DFT results

* RhV (P4/mmm, #123): SCAN+rVV10 volume per atom 13.2 A^3/atom; vs experiment: volume 13.58 Å³/atom (diffraction)
* Fm-3m Ag(100) on P6/mmm HfB2(11-20), fit 3: r²SCAN+rVV10 separation work 2.73 J/m2, minimum interfacial distance 2.38 angstrom, contact potential difference Φ(Ag) − Φ(HfB2) -0.163 eV
* vertical PtTeS/GaGeTe heterostructure of monolayers: r²SCAN+rVV10 with HSE06 band edges (remark: unreliable, as it has next to no gap) conduction-band edge of PtTeS above that of GaGeTe -1.10 eV
* potassium periodate (KIO4) (I41/a, #88): r2SCAN rms vibrational amplitude of potassium along a single axis at T = 0 K 0.062 angstrom, rms vibrational amplitude of iodine along a single axis at T = 0 K 0.040 angstrom, rms vibrational amplitude of oxygen along a single axis at T = 0 K 0.071 angstrom
* Mg4Sc3Si8O24 (P2): r2SCAN average net Bader charge per Mg atom 1.77 e, average net Bader charge per Sc atom 2.01 e, average net Bader charge per Si atom 3.33 e, average net Bader charge per O atom -1.66 e
* IrGe4 (P3121, #152), 300 K: r2SCAN (remark: metallic, and in good metals electrons carry most of the heat; the lattice part leaves out scattering by electrons, so may be too high) κph 4.5 W m⁻¹ K⁻¹, isotopically pure κph 4.6 W m⁻¹ K⁻¹, phonon thermal conductivity for a grain size of 100 nm 2.5 W m⁻¹ K⁻¹, thermal diffusivity due to phonons 2.0 mm²/s, CV 2.24 MJ/(m³ K), Cv-weighted anharmonic phonon linewidth as % of frequency 1.3
* MgAs2 (I4122, #98), (100) surface, terminated by 2 As over As, from the bulk band edges: r2SCAN surface ionization potential (IP) 5.73 eV
* Ga2TeSe4 (I4/m, #87), +1% [001] uniaxial strain: r2SCAN effective mass of electrons 0.26 m0
* Ir2Fe (Cmcm, #63), (001) surface, terminated by Ir2Fe over Ir2Fe: r2SCAN local magnetic moment of the topmost Fe atoms 3.27 μB
* Ti2Ni2RhIrGa2 (P-4m2): r2SCAN electric field gradient (EFG) Vzz at titanium nuclei 0.96 ×10²¹ V/m², quadrupole asymmetry parameter for titanium 0.90, magnitude of e²qQ/h at the Ti site 5.75 MHz, maximum titanium nuclear quadrupole resonance (NQR) frequency 1.12 MHz, electric field gradient (EFG) Vzz at rhodium nuclei -0.46 ×10²¹ V/m², quadrupole asymmetry parameter for rhodium 0.83
* amorphous In2O3, O vacancy, mean over sites: r2SCAN (remark: the same calculation in HSE06 failed its lab check; a learned potential made the glass) (0/2+) defect level above the top of the valence band 1.93 eV
* Al12RhLa4 (Im-3m, #229): r2SCAN average Bader volume of La 22.4 Å³, average Bader volume of Rh 32.5 Å³, average Bader volume of Al 19.3 Å³
* clinoenstatite-type magnesium metagermanate, Sb replacing Ge: r²SCAN with HSE06 band edges (−/0) defect level above the top of the valence band 3.57 eV, (−/0) defect level below the bottom of the conduction band 1.02 eV
* PbAl2SrO6 (R32, #155): SevenNet-l3i5 (machine-learned potential) (remark: without LO-TO splitting) highest-frequency Γ mode without LO–TO splitting 730 cm-1
* Rb3ZnBr6 (Cmc21): r²SCAN+rVV10 DOS at EF 0.055 per eV per atom
* BiMoO4F (C2/m): r2SCAN average Bader volume of Bi 17.0 Å³, average Bader volume of Mo 11.4 Å³, average Bader volume of O 17.7 Å³, average Bader volume of F 16.7 Å³